SevenNet-l3i5 (machine-learned potential) run on cubic AlIrNiTi [F-43m], under an applied pressure of 8 GPa finished: volume = 13 Å³ per atom
LDA run on orthorhombic Ag3ClI2 [Imm2] finished: electron effective mass = 0.16 electron masses
r²SCAN+U run on rhombohedral Ni4SrO8 [R-3m] finished: shear modulus = 53 GPa, Young's modulus = 135 GPa
r²SCAN+rVV10 run on triclinic C13H13FN2OS [P-1] finished: elastic constant (C11) = 23.5 GPa, elastic constant (C12) = 3.3 GPa, elastic constant (C13) = 4.9 GPa, elastic constant (C22) = 23.5 GPa, elastic constant (C23) = 6.3 GPa, elastic constant (C33) = 16.9 GPa
HSE06 run on C in place of Si at the interface of CoSi2(111) on Si(111), type A, 1.95×10¹⁴ per cm² (remark: another sort of site lies lower; the contact is strongly strained; a lone dopant may differ; an idealized interface; the same calculation in r2SCAN failed its lab check) finished: energy relative to the main interface site (in place of Si, in the interior of Si) = 0.05 eV, energy relative to the main interface site (in place of Si, in the third atomic layer of Si) = 0.00 eV, energy relative to the main interface site (in place of Si, in the interior of CoSi2) = 1.71 eV
r²SCAN run on rhombohedral Sc16O15(0001) surface [R-3m], top layer a half layer of O, then 4 Sc finished: outer atoms move out from slab middle (O) = -0.33 Å
r²SCAN run on Ca2PdAuAl4 [Amm2] finished: elastic constant (C44) = 39.3 GPa, elastic constant (C55) = 37.4 GPa, elastic constant (C66) = 71.4 GPa
HSE06 run on cubic diindium trioxide, complex formed by In-site Zn and a vacant O site (remark: shallow levels aren't counted) finished: only stable charge = 1 e
HSE06+D3 run on Mg3PN [R-3] finished: calculated least direct gap = 2.28 eV, density = 2.58 g/cm³, energy above competing phases = 172 meV/atom
HSE06 run on trigonal UGaRbBr6 [P-31c] finished: calculated band gap = 2.6 eV
r²SCAN shifted to the HSE06 gap run on monoclinic DyKGe2O6 [C2/c] finished: refractive index at long wavelengths = 1.72, electronic permittivity = 2.97, refractive index at 589 nm = 1.74, birefringence at long wavelengths = 0.038, birefringence at 589 nm = 0.039, Abbe number = 52
r²SCAN run on orthorhombic InPdAgO4 [Imma], 300 K finished: frequency below which heat is carried (50%) = 57 cm-1, frequency below which heat is carried (90%) = 293 cm-1
r²SCAN+rVV10 run on InAlSe3 [C2/m] finished: electron mass within layers = 0.33 m_e, electron density of states mass = 0.31 m_e, effective density of conduction states at 300 K = 4.3e+18 per cm³, distance to the next conduction band = 0.23 eV, hole mass = 1.5 m_e, hole mass within layers = 1.2 m_e
r²SCAN run on TlNbO4 [P2/c] finished: shear modulus = 48.7 GPa, Young's modulus = 132 GPa, Poisson ratio = 0.35, density = 7.80 g/cm³, hydrostatic bulk modulus = 147 GPa, universal anisotropy index = 0.36
r²SCAN run on hexagonal ZrAl2Er2Ba5O13 [P63/mmc] (remark: has imaginary modes) finished: electronic permittivity = 3.60, refractive index = 1.90, birefringence = 0.002, reflectance below the gap = 0.096, electronic polarisability = 42.4 Å³ per formula unit, highest polar longitudinal frequency = 1017 cm-1
r²SCAN run on RbKZnH4 [Cmcm] finished: field gradient Vzz (Rb) = -0.98 ×10²¹ V/m², field gradient's asymmetry (Rb) = 0.17, quadrupole coupling size (Rb) = 3.16 MHz, highest NQR line (Rb) = 1.59 MHz, field gradient Vzz (K) = -0.96 ×10²¹ V/m², field gradient's asymmetry (K) = 0.28
r²SCAN+rVV10 run on monoclinic MgO2F2 [C2/m] finished: shear modulus = 13.9 GPa, Young's modulus = 35.2 GPa, Poisson ratio = 0.26, density = 2.40 g/cm³, hydrostatic bulk modulus = 18.1 GPa, universal anisotropy index = 11
G0W0 from HSE06 run on tetragonal ordered InSb0.5As0.5 [I-42d], start: HSE06 finished: least direct gap by G0W0 from HSE06 = 0.33 eV, excess of the least direct gap over the band gap by G0W0 from HSE06 = 0.00 eV; vs expt.: InSb0.5As0.5 (alloy, zinc blende, F-43m): band gap 0.11 eV (film, 5 K, magneto-infrared transmission)
r²SCAN run on half-Heusler NiMnAs finished: interband ε2 (0.5 eV) = 31, interband ε2 (0.75 eV) = 15, interband ε2 (1 eV) = 5.5, interband ε2 (1.25 eV) = 3.4, interband ε2 (1.5 eV) = 5.5, interband ε2 (2 eV) = 11
r²SCAN+rVV10 shifted to the HSE06 gap run on triclinic C18H13BrS [P-1] finished: onset of direct absorption at 1 per μm = 3.48 eV, calculated onset above band gap = 0.08 eV, onset of direct absorption at 10 per μm = 3.82 eV, direct absorption at 589 nm = 0.00 per μm, efficiency of an ideal solar cell 0.5 μm thick by direct absorption = 1.3 %
r²SCAN run on 57R-SiC [R3m] finished: elastic constant (C11) = 523 GPa, elastic constant (C12) = 111 GPa, elastic constant (C13) = 52.0 GPa, elastic constant (C33) = 576 GPa, elastic constant (C44) = 175 GPa, elastic constant (C14) = 2.8 GPa
r²SCAN run on trigonal AlCr2 [P-3m1] finished: states at the Fermi level per eV per atom of its element (Cr 3d) = 0.051, states at the Fermi level per eV per atom of its element (Al 3p) = 0.017
r²SCAN+rVV10 run on rhombohedral Sb3AsN12 [R3m] finished: hole mass (harmonic mean over directions) = 2.665 m_e
HSE06 run on beta-trisilicon tetranitride, complex formed by Si-site Mg and Si-site Ti (remark: the host may rearrange around Mg_Si–Ti_Si(+1)) finished: transition level above valence band (+1/0) = 0.16 eV, transition level below conduction band (+1/0) = 5.61 eV
r²SCAN with HSE06 band edges run on monoclinic W2Sr3O9 [C2/c], O self-interstitial finished: unpaired electrons (charge +4) = 0.00, unpaired electrons (charge +3) = 1, unpaired electrons (charge +2) = 0.00, unpaired electrons (charge 0) = 0.00, unpaired electrons (charge -2) = 0.00
r²SCAN+rVV10 run on P6/mmm SrAg5(10-10) on P21/c ZrO2(110) (remark: this method failed a lab check: work of separation) finished: work of separation = 1.29 J/m²
r²SCAN run on LiBO2 [P21/c] finished: bulk over shear modulus = 1.68, longitudinal sound speed = 7.03 km/s, transverse sound speed = 4.05 km/s, mean sound speed = 4.49 km/s, Debye temperature = 638 K, minimum lattice thermal conductivity = 1.9 W/(m K)
r²SCAN+rVV10 run on triclinic C4H10BaN8O6 [P-1] finished: bulk modulus = 25 GPa
r²SCAN with HSE06 band edges run on tetragonal ordered AgGa0.5Al0.5S2 [I-4], antisite Ag on the Ga sublattice, optimal growth conditions for forming the defect finished: formation energy with Fermi level at valence band top (charge -2) = 3.91 eV
PBEsol run on tetragonal ReMnNb10 [I4/mmm] finished: lowest optical phonon at the zone centre (negative if imaginary) = 75.11 cm⁻¹
r²SCAN run on hexagonal MnVB4 [P6/mmm] finished: absorption of a small sphere in water (400 to 700 nm) = 15 μm²/μm³, absorption of a small sphere in water (700 to 1350 nm) = 5.1 μm²/μm³
r²SCAN+rVV10 shifted to the HSE06 gap run on C12H10O2 [P21/c] finished: refractive index at long wavelengths = 1.85, electronic permittivity = 3.43, refractive index at 589 nm = 1.96, birefringence at long wavelengths = 0.488, birefringence at 589 nm = 0.601, Abbe number = 8.9